{"compound": "Ni1 P2 Zr2", "space_group": "No. 194", "method": "r²SCAN + SOC", "remark": "The undoped crystal's own electrons and holes change the coefficient by 10 μV/K or more up to 10²¹ per cm³ at 300 K, up to 10²¹ at 600 K and up to 10²¹ at 900 K, and the second set's often at heavier doping and lower temperature too. Those values, of which some even have their sign reversed, hang on the overlap, and on giving electrons and holes the same relaxation time. r2SCAN can close a real gap. HSE06 gives these bands no gap", "undoped Seebeck coefficient (300 K) [μV/K]": -12, "undoped Seebeck coefficient (600 K) [μV/K]": -23, "undoped Seebeck coefficient (900 K) [μV/K]": -29}
{"compound": "Ca1 N5 Nb1 V2", "space_group": "No. 63", "method": "r²SCAN", "largest atomic moment [μB]": 0.58, "magnetisation [T]": 0.16, "size of the spin polarisation at Fermi level [%]": 78, "lead of parallel spins over the best other order [meV per magnetic atom]": 6}
{"compound": "rhombohedral FeF3", "space_group": "R-3c", "method": "r²SCAN", "volume [Å³/atom]": 12.8, "experiment": "volume = 12.98 Å³/atom (diffraction)"}
{"compound": "Cr1 O14 P4 V1", "space_group": "No. 1", "method": "r²SCAN+U", "formation energy [eV/atom]": -2.39}
{"compound": "As2 Ca1 O6", "space_group": "No. 15", "method": "r²SCAN", "field gradient Vzz (Ca) [×10²¹ V/m²]": 1.76, "field gradient's asymmetry (Ca)": 0.82, "quadrupole coupling size (Ca) [MHz]": 1.74, "highest NQR line (Ca) [MHz]": 0.345}
{"compound": "Na6Be8O11", "space_group": "P-1", "method": "diffusion Monte Carlo on cohesion (with LDA's fixed nodes)", "cohesive energy by diffusion Monte Carlo [eV per atom]": 5.054}
{"compound": "Cu1 Ni1 Pd2", "space_group": "No. 123", "method": "r²SCAN", "mean Bader charge (Ni) [e]": 0.28, "mean Bader charge (Pd) [e]": -0.27, "mean Bader charge (Cu) [e]": 0.25}
{"compound": "Zn2SnO4(001) (Imma) [spinel (100)] with an Y2BiO2(001) (I4/mmm) overlayer", "method": "r²SCAN+rVV10 with HSE06 band edges", "remark": "this method failed a lab check: a barrier's change between two metals on one substrate", "electron barrier [eV]": -0.561, "hole barrier [eV]": 3.38}
{"compound": "HgF2(110) (Fm-3m) deposited on Si(110) (Fd-3m), lattice match 4", "method": "r²SCAN+rVV10", "work of separation [J/m²]": 3.28, "shortest distance across [Å]": 1.60, "interface dipole [eV]": 0.602}
{"compound": "In2 S3", "space_group": "No. 8", "method": "r²SCAN and r²SCAN+rVV10", "highest polar longitudinal frequency [cm-1]": 331}
{"compound": "Ba3 In4 O9", "space_group": "No. 155", "system": "free carriers (electrons)", "method": "HSE06 + SOC", "Seebeck coefficient at 300 K (doping 1e+18 per cm³) [μV/K]": -329, "Seebeck coefficient at 300 K (doping 1e+19 per cm³) [μV/K]": -148, "Seebeck coefficient at 300 K (doping 1e+20 per cm³) [μV/K]": -40}
{"compound": "Cd1 Li4 N2", "space_group": "No. 12", "system": "under biaxial strain of -1.2% in the (0001) plane", "method": "r²SCAN+D4", "volume [Å³/atom]": 10.7}